DFT results

We ran r2SCAN+rVV10 with HSE06 band edges on cubic Laves phase MgCu2 (111) on top of cubic BaSnO3 (100), coincidence cell 2 (remark: this method failed a lab check: a barrier's change between two metals on one substrate) and found that its electron barrier height is -0.446 eV and its hole barrier height is 3.03 eV.
When Al9O in P3m1 is calculated with r2SCAN+rVV10, the magnetic moment is 0.00 μ_B/atom.
We ran DFT-r2SCAN on ScFe2Si2 in I4/mmm and found that its V/N is 14.4 A^3/atom. Measurements on ScFe2Si2 (Pbcm) find a volume of 13.44 Å³/atom (diffraction).
We ran DFT-r2SCAN on GaPt3B in R32, rhombohedral and found that its ΔE_f is -0.45 eV atom⁻¹.
We ran PBEsol + SOC on ordered Hf0.25Ti0.75N in Pm-3m, cubic and found that its phonon energy at 50% accumulation of the 77 K electrical resistivity is 22 meV.
We ran DFT-r2SCAN on strontium dihydroxide in Pnma, orthorhombic and found that its energy above the convex hull is 0.0 meV per atom, its cohesive energy per atom is 4.40 eV atom⁻¹ and its mass density is 3.47 g/cm³.
We ran LC-ωPBE on SnHfCd2O6 in R3, rhombohedral (+3% biaxial strain in the (0001) plane) and found that its calculated direct gap E_g,dir is 8.731 eV.
When HfFeF6 in P-1, triclinic is calculated with r2SCAN+U shifted to the HSE06 gap, the zero-frequency electronic refractive index is 1.48, the high-frequency dielectric constant ε_∞ is 2.19, the 589 nm refractive index is 1.49, the birefringence Δn at long wavelengths is 0.011, the birefringence value (Δn) at λ = 589 nm is 0.013 and the Abbe value is 67.